Reported measurements

BaC4O4 (I4/mcm, Z = 4, diffraction) by measurement -> cell volume 501.8 Å³
Ba5Ru2ClO9 (Cmc21, Z = 4, diffraction) by measurement -> cell volume 1098 Å³
Y2Mn2O7 (pyrochlore, Fd-3m, Z = 8, 300 K, powder diffraction) by measurement -> cell volume 970.9 Å³
BeSO4(H2O)4 (tetragonal, I-4c2, 72 atoms per cell) by measurement -> cell volume 682.5 Å³
TiTe2 (CdI2 type, P-3m1, 3 atoms per cell, X-ray diffraction) by measurement -> cell volume 80.28 Å³
La2O3 (Ia-3, 80 atoms per cell, diffraction) by measurement -> cell volume 1489 Å³
GdAl3 (R-3m, hexagonal axes, Z = 9) by measurement -> cell volume 711.9 Å³
USnAu (CaIn2 type, P63/mmc, Z = 2) by measurement -> cell volume 138.9 Å³